Simulation summary

compound & symmetry & theory & V/N [Å³ per atom] & experimental value \\
\hline
Cd1 P2 & P6$_{3}$/mmc & optB88-vdW & 22.5 & Cd1 P2 (Pna21): volume = 23.07 Å³/atom (diffraction) \\